When Ba2SeS (space group Pmmn, #59) (at 300 K) is calculated with r²SCAN+rVV10, the lattice thermal conductivity is 5.3 W/(m·K), the κ_lat without phonon-isotope scattering is 5.4 W/(m·K), the lattice thermal conductivity at a grain size of 100 nm is 3.2 W/(m·K), the lattice heat diffusivity is 4.6 mm²/s, the volumetric heat capacity at constant volume is 1.17 MJ/(m³ K) and the anharmonic phonon linewidth as a percentage of phonon frequency (weighted by heat capacity) is 1.8.
We ran PBEsol on Cs2HfBr5I (space group I4mm) and found that its calculated lowest direct bandgap is 2.641 eV.
When the (001) surface of Na4Ag3Al10Si4 (space group I4/mmm) is calculated with r²SCAN, the surface energy is 0.27 J m-2.
When Nb2Mo intermetallic (space group I4/mmm, #139) is calculated with r²SCAN, the unscreened free-electron (Drude) plasma energy is 7.44 eV, the lowest principal unscreened plasma frequency is 6.53 eV, the lowest plasmon excitation energy is 10.94 eV, the −ε_1/ε_2 at 633 nm is 0.11, the solar absorptance of an opaque sample is 32 % and the daylight transmission at 10 nm thickness is 16 %.
We ran r²SCAN+rVV10 on Rh (111) (Fm-3m) on a SrV2O6 (001) (Pnma) substrate (remark: this method failed a lab check: work of separation) and found that its work of separation (WoS) is 1.20 J m-2.
We ran r²SCAN shifted to the HSE06 gap on actinium magnesium titanium sulfide (Ac2MgTiS6) (space group C2/m, #12) and found that its RI at 589 nm (4° from the c axis) is 3.28, its RI at 589 nm (almost normal to the bc plane) is 3.47 and its RI at 589 nm (along b) is 3.62.
In the lab, HfRu (Pm-3m) shows a volume of 16.77 Å³/atom (diffraction). When B2 HfRu (space group Pm-3m) is calculated with PBEsol, the volume is 16.5 Å³/atom.
When LiAcSi (space group P63/mmc) is calculated with r²SCAN, the 400–700 nm absorption cross section per volume of a sphere in water in the small-particle limit is 16 μm²/μm³ and the 700–1350 nm absorption cross section per volume of a sphere in water in the small-particle limit is 4.6 μm²/μm³.